Ag2MgSnS4 (P-42m); r²SCAN; averaged Ag self-IFC: 45 N/m; averaged Mg self-IFC: 103 N/m; averaged Sn self-IFC: 217 N/m; averaged S self-IFC: 126 N/m
PdCrTiO6 (P42nm, #102), for T = 300 K; r²SCAN; frequency at 50% cumulative lattice thermal conductivity for 100 nm grains: 118 cm-1; frequency at 90% cumulative lattice thermal conductivity for 100 nm grains: 284 cm-1
Gd2SnI2 (P-3m1, #164), for T = 600 K; r2SCAN+rVV10; v_median of heat carriers along the axis of smallest κ: 0.76 km/s; median lifetime of heat-carrying phonons along the direction of lowest thermal conductivity: 34 ps
Ho2AlSi2 (Immm, #71); r²SCAN; elastic stiffness constant C11: 184 GPa; elastic stiffness constant C12: 58.2 GPa; elastic stiffness constant C13: 58.7 GPa; elastic stiffness constant C22: 141 GPa; elastic stiffness constant C23: 62.7 GPa; elastic stiffness constant C33: 193 GPa
Ta11GaSi24 (C2, #5); r²SCAN; density ρ: 8.73 g/cm³; atomisation energy per atom: 5.96 eV per atom; density of states at the Fermi level: 0.288 per eV per atom
MnPt9Sn2 (P4/mmm); r2SCAN+SOC; anisotropy energy E_ani: 1.4 meV per magnetic atom; anisotropy field Ba: 9.5 T; κ (magnetic hardness): 3.91; upper limit of the energy product: 19 kJ/m³; spin part of the magnetisation: 0.31 T
PbZnBP2O9 (P-1, #2); r²SCAN; total spin moment M_spin with spin–orbit coupling (SOC): 1.00 μB per formula unit
Sc3ReO (C2/m); r²SCAN; cell volume per atom: 16.2 Å³/atom
a-Al0.38Mg0.32La0.21Si0.09O1.385; r²SCAN (remark: a learned potential made the glass); per-atom formation energy: -3.157 eV per atom
Ba2AgP (R-3m, #166); r2SCAN+rVV10; 1D u_rms(Ba) at 0 K: 0.043 Å; 1D u_rms(Ag) at 0 K: 0.059 Å; 1D u_rms(P) at 0 K: 0.060 Å
MnPd5Sb (P4/mmm, #123), 121Sb Mössbauer resonance; r²SCAN; δ(Sb) relative to InSb: 1.62 mm/s; Sb quadrupole interaction eQV_zz: 1.86 mm/s; zz component of the Sb electric-field-gradient tensor in its principal axis system: -4.24 ×10²¹ V/m²; antimony electric field gradient (EFG) asymmetry parameter: 0.00
Ca4AgGa3 (Pmm2, #25); r²SCAN; heat of formation: -0.45 eV per atom
Ce2Pt9Al16 (Immm); r²SCAN; theoretical fundamental gap including spin–orbit effects: 0.00 eV
O'3-sodium nickel dioxide, biaxial ε∥ = -0.75%, (001) plane; GGA-PBEsol; cell volume per atom: 9.7 Å³/atom; vs experiment: unstrained NaNiO2 (C2/m): volume = 9.98 Å³/atom (diffraction)
ordered Mg0.25Zn0.75S (I-42m, #121), point defect S_Zn, Wyckoff 4d, x = 0, y = 0.5, z = 0.25; r2SCAN with HSE06 band edges (remark: further charges may be stable); no. of unpaired electrons for defect charge +2: 0.00; no. of unpaired electrons for defect charge +1: 1; no. of unpaired electrons for defect charge 0: 0.00; no. of unpaired electrons for defect charge -1: 1; no. of unpaired electrons for defect charge -2: 0.00
Sr2ScGaS5 (Cmc21, #36), point defect Mg_Sc, under the most favorable growth conditions for the defect; r2SCAN with HSE06 band edges; formation energy in the +1 charge state with the Fermi level at the valence band maximum: 0.56 eV; formation energy in the 0 charge state with the Fermi level at the valence band maximum: 1.06 eV; formation energy in the -1 charge state with the Fermi level at the valence band maximum: 1.71 eV
NaIn(TeO3)2 (Pbca, #61); HSE06; theoretical minimum direct band gap: 4.34 eV; theoretical fundamental gap including spin–orbit effects: 4.29 eV; theoretical direct band gap with SOC: 4.29 eV
Ag2BO2F (Cmcm); r2SCAN+SOC; electrical conductivity per relaxation time σ/τ of the undoped material at 900 K: 0.00078 ×10¹⁸ per Ω m s
cubic BAs (F-43m), electrons; HSE06+SOC; highest power factor normalised by the relaxation time at 300 K: 18 ×10¹⁰ W/(m K² s); highest power factor normalised by the relaxation time at 600 K: 48 ×10¹⁰ W/(m K² s); highest power factor normalised by the relaxation time at 900 K: 96 ×10¹⁰ W/(m K² s)
Ti5Co2ZnC5 (P4/mmm); GGA-PBEsol; cell volume per atom: 10.4 Å³/atom
Cu4CrSe4 (I-42m, #121); r2SCAN+SOC; selenium orbital moment m_orb for S ∥ c: 0.003 μB; Se orbital moment for magnetization along the a axis: 0.003 μB
Sr2VS4 (Pnn2, #34); r2SCAN+rVV10; average Sr Bader charge: 1.55 e; average V Bader charge: 1.57 e; average S Bader charge: -1.17 e
NaBeSb (P4/nmm, #129); PET-OMat-S+D3(BJ) (machine-learned potential); lowest zone-center optical phonon frequency (negative if imaginary): 26.31 cm-1; Tr(κL)/3 at 300 K: 5.135 W/mK; basal-plane (⊥ c) lattice thermal conductivity at T = 300 K: 6.386 W/mK; lattice thermal conductivity κL along c at 300 K: 2.633 W/mK; Tr(κL)/3 at 300 K with zero isotopic mass variance: 5.155 W/mK
Pm-3m LuMg(100) on Fm-3m Cu(100), fit 3; r2SCAN+rVV10; ideal work of separation: 3.21 J/m^2; minimum distance across the interface d_min: 2.81 Å; contact potential: -1.42 eV